First-principles data

YHfPt (Pnma); r2SCAN meta-GGA; principal EFG component V_zz at the Y site -2.81 ×10²¹ V/m²; EFG asymmetry parameter η at the Y site 0.43; principal EFG component V_zz at the Hf site 11.7 ×10²¹ V/m²; unsigned quadrupole coupling constant (QCC) of Hf 954 MHz; maximum hafnium nuclear quadrupole resonance (NQR) frequency 204 MHz
LaPd3Si (Imma); r2SCAN meta-GGA; E_f -0.83 eV per atom
Cd(0001) [P6_3/mmc]/BaCu2O2(100) [I4_1/amd] interface; r²SCAN+rVV10 with HSE06 band edges (remark: this method failed a lab check: a barrier's change between two metals on one substrate); n-type SBH 1.18 eV; p-type SBH 1.40 eV
yttrium thiophosphate (C2/m); r²SCAN+rVV10; effective mass of holes at an angle of 2° to [101] 1.0 m0; effective mass of holes in the b direction 2.8 m0; valence-band hole effective mass at an angle of 24° to c 6.2 m0
YRh3Sn2 (P6mm); r2SCAN meta-GGA; lightness in the CIE L*a*b* color space 77; CIELAB a* 5; yellowness (b*) 8; CIE 1976 a,b chroma 9
Ba3SrRhO6 (R-3c); r2SCAN meta-GGA; unsigned quadrupole coupling constant (QCC) of O 6.20 MHz; maximum oxygen nuclear quadrupole resonance (NQR) frequency 1.86 MHz
PdPt2Cu (P4/mmm); r2SCAN meta-GGA; m(Pd) 0.18 Bohr magnetons; m(Pt) 0.13 Bohr magnetons; m(Cu) 0.05 Bohr magnetons
AlRuPdIn (F-43m); PET-OMat-S (machine-learned potential); lowest zone-centre optic mode frequency (negative when imaginary) 146.1 1/cm
potassium metaniobate (Pm-3m), +1% [001] uniaxial strain; rSCAN; computed minimum direct energy gap 2.606 eV
PbCdBr2I2 (C2/m); rVV10; computed minimum direct energy gap 2.375 eV
plumbous oxide (Pnma), atomically thin sheet, N = 2 layers; rev-vdW-DF2; energy of cleavage 0.29 J/m²
Ni4Pd13Sn3 (P4/mmm), double counting: fixed, bands: r2scan, kelvin: 600; r²SCAN+DMFT at 600 K with a fixed double counting; smaller of the magnetic-ion shares of the valence and conduction band edge states in DMFT, taken as 0 when no gap exists or a wide band sets it 0.00 %
NiSn2 (Fm-3m); optPBE-vdW (remark: doubtful); N(E) within ~0.4 eV of E_F 0.446 states/eV per atom
P4/mmm TiAl(101) on P21/m TiS3(001); r²SCAN+rVV10; shortest interfacial contact distance 2.25 Å; interface dipole Δ -0.46 eV
TaIr4Al5 (P4/mmm); DFT (PBEsol); compression modulus 222 GPa
CaPtBi (P6_3mc); r2SCAN meta-GGA; reflectance dip wavelength 600 nm; reflectance at the local minimum of the reflection spectrum 34 %
Mg2PtCu (P4/mmm); r2SCAN meta-GGA; 400–700 nm absorption cross section per volume of a sphere in water in the small-particle limit 18 μm²/μm³; 700–1350 nm absorption cross section per volume of a sphere in water in the small-particle limit 3.1 μm²/μm³
PtAg3 (I4/mmm); OFR2; N(E) within ~0.2 eV of E_F 0.289 states/eV per atom; average band velocity magnitude at E_F 9.318 10⁵ m/s
Au2CdSiTe4 (I-4); PET-OMat-S (machine-learned potential); cell volume per atom 31.8 Å^3/atom
RbRuO3 (R-3m); HSE06 hybrid DFT; N(E) within ~0.4 eV of E_F 0.298 states/eV per atom
La2Mg4CoCu (Amm2); r2SCAN meta-GGA; resistivity–mean free path product along the worst axis 47.6 ×10⁻¹⁶ Ω m²
MnFeF5 (C2/c); r²SCAN+U and HSE06; largest ω_LO among the polar modes 674 1/cm
Sr3Ta6Si4O26 (P-62m), evaluated at temperature T = 300 K; r2SCAN meta-GGA; a-axis lattice thermal conductivity 1.1 W m-1 K-1; lattice thermal conductivity along the b axis 1.1 W m-1 K-1; lattice part of the thermal conductivity along c 2.1 W m-1 K-1
TiCoSi (P-62m), +1.2% [11-20] uniaxial strain; r2SCAN meta-GGA; lowest zone-centre optic mode frequency (negative when imaginary) 101.1 1/cm
InTe (R-3m); r²SCAN+rVV10; energy above the convex hull 0.0 meV per atom; E_coh 3.01 eV per atom; ρ_calc 5.60 g/cc; E_form (SOC) -0.431 eV per atom [experiment: InTe (I4/mcm): density 6.29 g/cm³ (298 K), formation enthalpy -71.2 kJ/mol (298.15 K, direct synthesis in a calorimetric bomb)]
CdUO2(TeO3)2 (C2/m); r²SCAN+rVV10; energy above the convex hull 36 meV per atom; E_coh 4.82 eV per atom; ρ_calc 6.63 g/cc; E_form (SOC) -1.893 eV per atom
CaMnSnBr6 (P-31c); r²SCAN+U+rVV10; energy above the convex hull 37 meV per atom; ρ_calc 4.14 g/cc; E_form (SOC) -1.419 eV per atom
LaY5Al6 (Immm); r2SCAN meta-GGA; plasma energy 3.39 eV; root mean square (RMS) electron velocity on the Fermi surface 5.53 ×10⁵ m/s; ρ·λ 25.9 ×10⁻¹⁶ Ω m²; lowest free-carrier plasma energy 3.24 eV; maximum Drude plasma frequency 3.58 eV; ρλ product along the best axis 23.8 ×10⁻¹⁶ Ω m²
alpha-silver orthovanadate; r2SCAN meta-GGA; minimum vanadium–oxygen bond distance d_min 1.72 Å; minimum silver–oxygen bond distance d_min 2.16 Å
Cs2RbMnF6 (I4/m); r²SCAN+U; spin splitting between the valence band edges 2.25 eV; CBM offset between the two spin channels 2.04 eV
LaAgGe2S6 (C2/c); HSE06 hybrid DFT; computed VBM–CBM gap 2.51 eV
SrGa2H2 (P-3m1); r2SCAN meta-GGA; principal EFG component V_zz at the Sr site 2.48 ×10²¹ V/m²; EFG asymmetry parameter η at the Sr site 0.00; unsigned quadrupole coupling constant (QCC) of Sr 18.3 MHz; maximum strontium nuclear quadrupole resonance (NQR) frequency 3.05 MHz; principal EFG component V_zz at the Ga site 4.67 ×10²¹ V/m²; EFG asymmetry parameter η at the Ga site 0.00